Simulation summary

orthorhombic BeSiN2 / evGW0@r²SCAN / computed largest energy gap near the Fermi level: 6.884 eV / computed HOMO-LUMO energy gap ΔE_HL: 6.884 eV
C4 Hf1 Si2 W1 (P3m1) / SG4 / E_f: 0.12 eV atom⁻¹
P63/mmc AgAlO2(10-10) on I-42d CuInSe2(110) / r²SCAN+rVV10 with HSE06 band edges / valence band discontinuity ΔE_v (positive if higher in the film): -1.58 eV / conduction band discontinuity ΔE_c (positive if higher in the film): 0.560 eV
Cu3 Pd3 Zn2 (Pmmm) / DFT-r2SCAN / unscreened plasma frequency: 6.31 eV / Fermi velocity v_F (rms): 9.31 ×10⁵ m/s / ρ·λ: 12.0 ×10⁻¹⁶ Ω m² / lowest free-carrier plasma energy: 5.36 eV / max. plasma freq.: 7.11 eV / figure of merit ρλ along the optimal transport axis: 9.99 ×10⁻¹⁶ Ω m²
Ca2 Ga2 Sr1 Zn2 (R-3m) / DFT-r2SCAN / computed bandgap energy: 0.00 eV
Gd1 H3 (P6_3/mmc), +2% equibiaxial strain in (0001), other strain components zero / DFT-PBEsol / computed bandgap energy: 0.00 eV [experimental value: Gd1 H3 (P-3c1): optical gap 2.55 eV (at an unstated temperature, by optical transmission, on a film)]
Cr3N (P6322), (11-20) surface, 9.2 Å film / HSE12s (remark: doubtful: it includes the strain energy of another functional's geometry) / γ_surf: 2.36 J m⁻²
ScMn4Ga8 (I4/mmm) / DFT-r2SCAN / average atomic basin volume of scandium from Bader analysis: 12.3 Å^3 / average atomic basin volume of manganese from Bader analysis: 12.7 Å^3 / average atomic basin volume of gallium from Bader analysis: 16.7 Å^3
Ga1 In3 Mg1 (P-1) / DFT-r2SCAN / unscreened plasma frequency: 6.75 eV / Fermi velocity v_F (rms): 10.5 ×10⁵ m/s / ρ·λ: 12.0 ×10⁻¹⁶ Ω m² / lowest free-carrier plasma energy: 5.68 eV / max. plasma freq.: 7.36 eV / figure of merit ρλ along the optimal transport axis: 10.6 ×10⁻¹⁶ Ω m²
Si10 Ta2 W3 (I4/mmm) / DFT-HSE06 / computed bandgap energy: 0.00 eV
Ag1 O9 P3 Sr1 (P-1) / DFT-r2SCAN / energy separation between the two highest valence bands: 0.00 eV
B (Pnnm), Al(B) defect, Wyckoff site 4g, x = 0.33, y = 0.98, z = 0 / r²SCAN with HSE06 band edges / (2+/1+) charge transition level above the VBM: 0.59 eV / (2+/1+) charge transition level below the CBM: 1.62 eV / (1+/0) charge transition level above the VBM: 0.93 eV / donor ionization energy (1+/0): 1.28 eV
Bi1 H3 Pu3 (Pm-3n) / DFT-r2SCAN / D(E_F) with spin-orbit interaction: 0.80 per eV per atom
Rb3Ca2CuCl9 (C2/m) / r²SCAN+rVV10 shifted to the HSE06 gap / long-wavelength refractive index: 1.66 / ε_inf: 2.76 / n at 589 nm: 1.69 / zero-frequency electronic birefringence Δn(0): 0.029 / birefringence Δn at 589 nm: 0.035 / direct absorption onset at α = 1 μm⁻¹: 3.62 eV
Cu1 Ge2 La2 Pd1 (P-6m2), (11-20) surface, film thickness 4.3 Å / DFT-PBEsol / γ_surf: 1.29 J m⁻²
C18H30Ag6N4O18S2 (P-1) / r²SCAN+rVV10 / stiffness matrix element C11: 106 GPa / stiffness matrix element C12: 13.8 GPa / stiffness matrix element C13: 13.5 GPa / stiffness matrix element C22: 29.6 GPa / stiffness matrix element C23: 17.7 GPa / stiffness matrix element C33: 29.1 GPa
Ga2O3 (0001) (R-3c) on top of SnTe (111) (Fm-3m) / r²SCAN+rVV10 / ideal work of separation (W_sep): 0.562 J m⁻² / minimum distance across the interface d_min: 2.30 angstrom / interface dipole potential step ΔV: -0.130 eV
C6 Cs2 K1 Mn1 N6 (P2_1/c) / DFT-r2SCAN / abs(C_Q) for K: 0.861 MHz / highest-frequency K NQR line: 0.483 MHz / EFG V_zz (Mn): 11.7 ×10²¹ V/m² / EFG asymmetry parameter η at the Mn site: 0.32 / abs(C_Q) for Mn: 93.2 MHz / highest-frequency Mn NQR line: 27.4 MHz
Co1 Ni1 Si4 (Fd-3m) / DFT-r2SCAN / mean atomic volume: 12.6 Å³/atom
Ag3 Mg2 O16 P5 (P2/c) / DFT-r2SCAN / number of electrons in occupied 4d states per Ag atom: 9.9 / band center ε_4d − E_VBM of occupied Ag states: -1.17 eV / number of electrons in occupied 3p states per P atom: 1.1 / band center ε_3p − E_VBM of occupied P states: -6.39 eV / number of electrons in occupied 2p states per O atom: 5.0 / band center ε_2p − E_VBM of occupied O states: -4.03 eV
Ga2 O8 Sr3 Zr1 (P-3m1) / DFT-r2SCAN / abs(C_Q) for Zr: 16.5 MHz / highest-frequency Zr NQR line: 4.96 MHz
Mg1 Te3 Zn2 (Cc), Li(Mg) defect, in the growth limit that most favours this defect / r²SCAN+rVV10 with HSE06 band edges / formation energy at the VBM for charge state 0: 1.10 eV / formation energy at the VBM for charge state -1: 1.18 eV
As1 Rh1 Te1 (P2_13), conduction-band electrons / HSE06 with spin–orbit coupling / absolute Seebeck coefficient S(T = 600 K) at doping level N = 1e+18 cm⁻³: -735 μV K⁻¹ / absolute Seebeck coefficient S(T = 600 K) at doping level N = 1e+19 cm⁻³: -539 μV K⁻¹ / absolute Seebeck coefficient S(T = 600 K) at doping level N = 1e+20 cm⁻³: -342 μV K⁻¹ / absolute Seebeck coefficient S(T = 600 K) at doping level N = 1e+21 cm⁻³: -153 μV K⁻¹
spinel MgRh2O4 (Fd-3m) / DFT-r2SCAN / phonon contribution to the Helmholtz free energy (T = 50 K): 74 meV atom⁻¹ / phonon contribution to the Helmholtz free energy (T = 100 K): 73 meV atom⁻¹ / phonon contribution to the Helmholtz free energy (T = 200 K): 67 meV atom⁻¹ / phonon contribution to the Helmholtz free energy (T = 298 K): 55 meV atom⁻¹ / phonon contribution to the Helmholtz free energy (T = 600 K): -17 meV atom⁻¹ / phonon contribution to the Helmholtz free energy (T = 1000 K): -168 meV atom⁻¹
K2 O1 S3 U1 (Immm) / r²SCAN shifted to the HSE06 gap with spin–orbit coupling / computed absorption onset energy minus bandgap: 0.09 eV / direct absorption onset at α = 10 μm⁻¹: 2.33 eV / absorption coefficient at 589 nm from direct transitions: 5.6 per μm / photovoltaic efficiency limit of a 0.5 μm film from direct optical transitions: 31.0 %
ordered SrTe0.5Se0.5 (P4/mmm) / r²SCAN+rVV10 / hull distance: 43 meV atom⁻¹ / atomization energy per atom: 4.44 eV atom⁻¹ / ρ: 4.68 g/cc / formation energy per atom including spin-orbit coupling: -2.166 eV atom⁻¹
B4 Eu4 F2 O11 (C2/c) / DFT-r2SCAN / B–O nearest-neighbor distance: 1.36 angstrom / Eu–O nearest-neighbor distance: 2.32 angstrom / Eu–F nearest-neighbor distance: 2.44 angstrom
Ca2PdAu (Fm-3m), (110) surface, 10.0 Å film / HISS+SOC (remark: doubtful: it includes the strain energy of another functional's geometry) / γ_surf: 0.64 J m⁻²
Ba1 Ge2 Ir1 Ru1 (I-4m2) / DFT-HSE06 / lowest zone-center optical phonon frequency (negative if imaginary): 96.99 cm^-1
Tl2Cu(SeO4)2·6H2O Tutton's salt / DFT-r2SCAN / hull distance: 0.0 meV atom⁻¹ / atomization energy per atom: 3.57 eV atom⁻¹ / ρ: 4.04 g/cc / formation energy per atom including spin-orbit coupling: -0.946 eV atom⁻¹ [experimental value: density 3.94 g/cm³ (monoclinic, single crystal)]
Ba1 Cu9 Ge4 (I4/mcm), (001) surface, outermost layer 2 Cu, subsurface 2 Ge / DFT-r2SCAN / work function Φ: 4.55 eV
Al2 As1 B2 P3 (P3m1) / DFT-PBEsol / lowest zone-center optical phonon frequency (negative if imaginary): 57.36 cm^-1